First-principles data

InS in #160, substitutional phosphorus impurity at the sulfur site (P_S), site 3a at 0 0 0.29, in the growth that favours it most by r2SCAN+rVV10 with HSE06 band edges -> defect formation energy ΔHD,q (q = 0, EF = EV) 1.58 eV, defect formation energy ΔHD,q (q = -1, EF = EV) 1.90 eV
Ac3Ni2GaO9 in P-3m1 by HSE -> calculated Eg 0.00 eV
BaLa₂Co₃O₉ in #147 by r2SCAN+U -> mean Ba Bader volume 19.4 Å^3, mean La Bader volume 17.2 Å^3, mean Co Bader volume 7.1 Å^3, mean O Bader volume 11.0 Å^3
AgGaTeS in #9 by r2SCAN and r2SCAN+rVV10 (remark: signs depend on the cell's orientation) -> linear electro-optic coefficient r62 1.09 pm/V, linear electro-optic coefficient r21 0.87 pm/V, linear electro-optic coefficient r11 0.69 pm/V, linear electro-optic coefficient r33 -0.68 pm/V
Na₃Ca₂BiO₆ in #70, at 600 K by r²SCAN -> phonon frequency below which 50% of the heat is carried 52 cm⁻¹, phonon frequency below which 90% of the heat is carried 184 cm⁻¹
PtPd₃Ge₄ in #6, +2.25% shear strain between [100] and [010] by DFT-LDA -> density of states within about 0.2 eV of the Fermi energy 0.272 states/eV per atom
skutterudite IrP3 in Im-3, electrons by HSE06+SOC -> thermoelectric power at 600 K and a carrier density of 1e+18 cm⁻³ -711 μV K⁻¹, thermoelectric power at 600 K and a carrier density of 1e+19 cm⁻³ -519 μV K⁻¹, thermoelectric power at 600 K and a carrier density of 1e+20 cm⁻³ -322 μV K⁻¹, thermoelectric power at 600 K and a carrier density of 1e+21 cm⁻³ -135 μV K⁻¹
NaPuAs₂O₇ in #1 by r²SCAN -> net magnetization 0.00 Bohr magnetons per atom
zircon LuVO₄ by r²SCAN -> energy separation between the two highest valence bands 0.03 eV
Sr₆TeSe₅ in #12, at 600 K by r2SCAN+rVV10 -> cubic anharmonic force as a percentage of the harmonic force at classical thermal displacements 27, four-phonon percentage of the total scattering rate of heat-carrying phonons 19
MgZr8Pb3C6 in P63/mcm by r²SCAN -> incompressibility 137 GPa
LiV₂CS₂ in #164 by r²SCAN -> maximum local moment m_max 0.72 Bohr magnetons, saturation magnetisation μ_0M_s 0.00 T, absolute spin polarisation at the Fermi level 0.00 %, E(lowest non-FM order) − E(FM) -21 meV per magnetic atom
Ca₂Al₂O₅ in #69, substitutional zinc impurity at the aluminum site (Zn_Al) (4-fold site), 1 in 8 by optB88-vdW (remark: doubtful: it includes the strain energy of another functional's geometry) -> substitution energy E_sub 5.16 eV
monoclinic Ba₂MgSi₂O₇, magnesium monovacancy (V_Mg) by DD-RSH-CAM -> trap level Et − Ev (−1/−2) 3.58 eV, trap depth Ec − Et (−1/−2) 4.88 eV
fergusonite YNbO4 in C2/c, -2.25% biaxial strain in the (010) plane by HSE -> calculated smallest valence-to-conduction band gap at the same k-point 5.481 eV, ΔE vs. the undeformed cell 14.97 meV per atom, mean in-plane stress (negative in compression) -8.673 GPa; vs experiment: unstrained YNbO4 (monoclinic fergusonite, C2/c): band gap = 4.55 eV (powder, UV-vis diffuse reflectance)
LaCu₂Sn₂ in #129 by r²SCAN -> real part of the dielectric constant at a wavelength of 633 nm -0.34, ε″(633 nm) 19
Si₃Ge₂Sn in #156 by GGA-PBEsol -> Hill-averaged shear modulus GH 42.44 GPa, polycrystalline Young's modulus (Hill) 106.1 GPa, C11 128.2 GPa, C12 45.93 GPa, C13 34.56 GPa, C33 151.9 GPa
Rb₄KAt₅ in #71 by r2SCAN+rVV10 -> mean Rb Bader volume 31.2 Å^3, mean K Bader volume 24.4 Å^3, mean At Bader volume 71.0 Å^3
CsMgInBr₂Cl₄ in #5 by GGA-PBEsol -> calculated smallest valence-to-conduction band gap at the same k-point 3.425 eV
Ca3PtIn3Si2 in P-62m by r²SCAN (remark: metallic, and in good metals electrons carry most of the heat) -> Pugh's ductility index (B/G) 1.51, longitudinal sound velocity vL 4.71 km s⁻¹, vt 2.79 km s⁻¹, Debye velocity 3.09 km s⁻¹, Debye temperature θD 326 K, κ_min 0.72 W/(m K)
La₅CrPb₃ in #189 by r²SCAN -> modulus of rigidity 14.8 GPa, elastic modulus (E) 40.2 GPa, Poisson's ratio 0.36, calculated density 7.76 g/cm3, bulk modulus under hydrostatic loading 46.7 GPa, elastic anisotropy (universal index) 1.2
PbCdSSe in #12 by SevenNet-0 (machine-learned potential) -> volume 25.4 Å³/atom
Y₂AlVO₆ in #14 by r2SCAN+U -> average spin moment per V atom including induced moments 2 Bohr magnetons
Ca₄P₂Te in #122, holes by HSE06+SOC -> thermoelectric power at 600 K and a carrier density of 1e+18 cm⁻³ 547 μV K⁻¹, thermoelectric power at 600 K and a carrier density of 1e+19 cm⁻³ 351 μV K⁻¹, thermoelectric power at 600 K and a carrier density of 1e+20 cm⁻³ 173 μV K⁻¹, thermoelectric power at 600 K and a carrier density of 1e+21 cm⁻³ 66 μV K⁻¹
LiLa2ReO6 in P21/c by GGA-PBEsol -> density of states within about 0.4 eV of the Fermi energy 0.376 states/eV per atom, spin polarisation in the vicinity of the Fermi level 76.39 %, max. atomic spin moment ms 0.964 Bohr magnetons
RbClO4 in Pnma by r²SCAN -> elastic constant C44 3.3 GPa, elastic constant C55 8.7 GPa, elastic constant C66 10.0 GPa
LaIr₂SnSb in #129 by r²SCAN -> DOS(EF) 0.49 per eV per atom
C2HgN2O2 in Cmce by HSE06+D3 -> calculated Eg 5.04 eV; vs experiment: optical gap = 4.4 eV (optical measurement)
Mg₃[BPO₄(OH)₃]₂·6H₂O in #2, electrons by HSE06+SOC -> peak thermoelectric power factor per relaxation time at 300 K 3.0 ×10¹⁰ W/(m K² s), peak thermoelectric power factor per relaxation time at 600 K 8.3 ×10¹⁰ W/(m K² s), peak thermoelectric power factor per relaxation time at 900 K 14 ×10¹⁰ W/(m K² s)
FeTiSbO₆ in #102 by r2SCAN+U -> formation energy -2.22 eV per atom
B₄P₃N in #44 by r2SCAN+rVV10 -> volume 14.7 Å³/atom
Au in #225 by GGA-PBEsol -> incompressibility 175 GPa; vs experiment: bulk modulus = 166 GPa (approximate)